Experimentally, SrO2 (I4/mmm) has a formation enthalpy of -153.6 kcal/mol (298 K). With DFT-r2SCAN, we obtain for SrO2 (P4_332, #212) an E_f of -1.72 eV/atom.

As measured, Bi2Te3 (R-3m) has a highest zone-centre phonon of 132.1 cm⁻¹ (Raman). Calculations on Bi2Te3 (R3m, #160) with r2SCAN+rVV10 (remark: without LO-TO splitting) yield an ω_max(Γ) of 147 cm⁻¹.

As measured, Sr2CoReO6 (I4/m) has a volume of 12.30 Å³/atom (diffraction). With DFT-PBEsol, we obtain for Sr2CoReO6 (P21/c) (remark: not the ground state) a V/N of 11.9 Å3/atom.

Calculations on RbPb2MoF8 (P2/m) with r2SCAN+U yield a 4p orbital population per Rb atom (occupied states) of 6.0, a Rb 4p-band center vs. VBM (occupied states) of -8.76 eV, a 6s orbital population per Pb atom (occupied states) of 1.9, a Pb 6s-band center vs. VBM (occupied states) of -5.72 eV, a 6p orbital population per Pb atom (occupied states) of 0.7 and a Pb 6p-band center vs. VBM (occupied states) of -4.41 eV.

Calculations on the Pnma GeSe (001)/C2/c Y2MoO6 (100) interface with r2SCAN+rVV10 yield an interfacial work of separation of 0.50 J/m2, a minimum distance across the interface d_min of 1.95 Å and an interface dipole potential of 0.55 eV.

With r2SCAN shifted to the HSE06 gap, we obtain for Rb2Cu3PdF12 (R-3m, #166) a n(E ⊥ c) at 589 nm of 1.76 and a n (E ∥ c, λ = 589 nm) of 1.98.

With DFT-r2SCAN, we obtain for the (1 1 2) face of Cu2HgGeTe2S2 (Fmm2, #42) a surface energy of 0.33 J/m2.

Calculations on Ba2PdScO6 (Fm-3m, #225) with DFT-r2SCAN yield a 5p orbital population per Ba atom (occupied states) of 5.9, a normalized first moment of the occupied Ba 5p projected density of states about EF of -10.24 eV, a 4d orbital population per Pd atom (occupied states) of 7.7, a normalized first moment of the occupied Pd 4d projected density of states about EF of -4.37 eV, a 3d orbital population per Sc atom (occupied states) of 1.3 and a normalized first moment of the occupied Sc 3d projected density of states about EF of -2.60 eV.

With MS1, we obtain for ordered In0.875Al0.125P (R3m, #160) (remark: doubtful: it includes the strain energy of another functional's geometry) an E_f of -0.29 eV/atom.

With SCAN, we obtain for Pt2S3Te (P3m1) (-1.5% biaxial strain in the (0001) plane) a density of states N(E) averaged over approximately EF ± 0.2 eV of 0.109 states/eV per atom.

Calculations on the (0001) face of BaZn3(BO3)2F2 (P-3, #147) (half a plane of Ba termination above F) with DFT-r2SCAN yield a depth of empty surface states below the conduction band minimum of 0.16 eV and a tensile surface stress τ averaged over in-plane directions of -0.3 N/m.

Calculations on CuRuO4 (Cmmm, #65) with vdW-DF-cx yield an E_f of -0.82 eV/atom.

With DFT-PBEsol, we obtain for MgPbSn4Se3S3 (P2/m, #10) a computed energy gap of 0.00 eV.

With r2SCAN+rVV10, we obtain for NbW2Se4S2 (R3m, #160) a D(EF) with spin-orbit interaction of 0.30 per eV per atom.

Calculations on ordered CdSe0.5S0.5 (P3m1, #156) with DFT-HSE06 yield a computed smallest direct gap of 1.73 eV and a computed E_gap with SO coupling of 1.62 eV.

With DFT-HSE06, we obtain for Ta7Ni (I4/mmm, #139) (remark: doubtful: it includes the strain energy of another functional's geometry) an E_f of 0.02 eV/atom.